Simulation summary

Within a hybrid's calculation of manganese's light (HSE06 ΔSCF on r2SCAN+U's structure, scaled to measurement), orthorhombic Zn2TaN3 (space group Cmc2_1, #36) is found to have a Mn²⁺ emission energy of 1.384 eV. Ba2CaWO6 (space group Fm-3m) was studied in a hybrid's calculation of manganese's light (HSE06 ΔSCF on r2SCAN+U's structure, scaled to measurement), where its Mn²⁺ emission energy equals 1.95 eV. calcite (CaCO3) was studied in a hybrid's calculation of manganese's light (HSE06 ΔSCF on r2SCAN+U's structure, scaled to measurement), where its Mn²⁺ emission energy equals 2.04 eV. triclinic Li2Cu2Mg2PH4Br9 (space group P1, #1) was studied in a hybrid's calculation of manganese's light (HSE06 ΔSCF on r2SCAN+U's structure, scaled to measurement), where its Mn²⁺ emission energy equals 2.33 eV. Within a hybrid's calculation of manganese's light (HSE06 ΔSCF on r2SCAN+U's structure, scaled to measurement), tetragonal Lu3Mg2GaGe2O12 (space group I4_1/a, #88) is found to have a Mn²⁺ emission energy of 2.2 eV. Within a hybrid's calculation of manganese's light (HSE06 ΔSCF on r2SCAN+U's structure, scaled to measurement), monoclinic MgZnPN3 (space group Cc, #9) (ion: Mn2+, site: Zn) is found to have a Mn²⁺ emission energy of 1.66 eV. Within a hybrid's calculation of manganese's light (HSE06 ΔSCF on r2SCAN+U's structure, scaled to measurement), tetragonal Cs3Zn2F7 (space group I4/mmm, #139) is found to have a Mn²⁺ emission energy of 2.2 eV. perovskite KZnF3 (space group Pm-3m) was studied in a hybrid's calculation of manganese's light (HSE06 ΔSCF on r2SCAN+U's structure, scaled to measurement), where its Mn²⁺ emission energy equals 2.137 eV. triclinic CaHf7O15 (space group P1, #1) was studied in a hybrid's calculation of manganese's light (HSE06 ΔSCF on r2SCAN+U's structure, scaled to measurement), where its Mn²⁺ emission energy equals 2.122 eV. orthorhombic Mg2GeO4 (space group Pnma, #62) was studied in a hybrid's calculation of manganese's light (HSE06 ΔSCF on r2SCAN+U's structure, scaled to measurement), where its Mn²⁺ emission energy equals 1.908 eV.